fayalite (Fe2SiO4) | r2SCAN+U | one-dimensional r.m.s. amplitude of vibration of iron atoms at 0 K: 0.043 Å | one-dimensional r.m.s. amplitude of vibration of silicon atoms at 0 K: 0.041 Å | one-dimensional r.m.s. amplitude of vibration of oxygen atoms at 0 K: 0.056 Å
Ta3NbPt (P21/m) | r2SCAN meta-GGA | Fermi-level density of states: 0.63 per eV per atom
CaLaN4 (C2) | r2SCAN meta-GGA | magnitude of CQ(La): 39.1 MHz | max. NQR freq. (La): 8.20 MHz
cotunnite (PbCl2), on the r2SCAN+rVV10 structure | PBE0 | calculated VBM–CBM gap: 5.50 eV [observed: band gap = 4.86 eV (probably a direct gap, at an unstated temperature, from optical spectra, on microcrystals embedded in NaCl)]
Sr2NiN2 (I4/mmm) | r2SCAN shifted to the HSE06 gap | refractive index for 589 nm light polarised normal to the c axis: 2.42 | index of refraction for c-polarized light (589 nm): 3.00
Nb2PtSi2 (C2/m), neutral O interstitial, 30-atom cell, from the pure elements | r2SCAN+rVV10 | E_f: -1.70 eV
BaSr2CaSb2O (I4mm) | r2SCAN and r2SCAN+rVV10 (remark: signs depend on the cell's orientation) | ionic contribution to the Pockels coefficient r33: 1.98 pm/V | ionic contribution to the Pockels coefficient r13: -1.72 pm/V | ionic contribution to the Pockels coefficient r51: -1.54 pm/V
BaFeTeO6 (P312) | r2SCAN+U | stiffness coefficient c11: 186 GPa | stiffness coefficient c12: 89.9 GPa | stiffness coefficient c13: 52.5 GPa | stiffness coefficient c33: 116 GPa | stiffness coefficient c44: 35.7 GPa | stiffness coefficient c15: -17.7 GPa
Nb4FeRu5 (C2/m) | r2SCAN meta-GGA | Vzz at the Fe nucleus: 2.39 ×10²¹ V/m² | Fe-site field-gradient asymmetry parameter: 0.65
Bi2GeTe4(0001) covered by cubic NbN(100) | r2SCAN+rVV10 | shortest interfacial contact distance: 3.07 Å
CoSiO3 (Pmma) | r2SCAN meta-GGA (remark: doubtful: it includes the strain energy of another functional's geometry) | formation energy per atom: -2.19 eV/atom
tellurite (TeO2), free holes | r2SCAN with spin–orbit coupling | Seebeck coefficient S at room temperature and doping concentration 1e+18 cm⁻³: 514 μV/K | Seebeck coefficient S at room temperature and doping concentration 1e+19 cm⁻³: 317 μV/K | Seebeck coefficient S at room temperature and doping concentration 1e+20 cm⁻³: 138 μV/K | Seebeck coefficient S at room temperature and doping concentration 1e+21 cm⁻³: 35 μV/K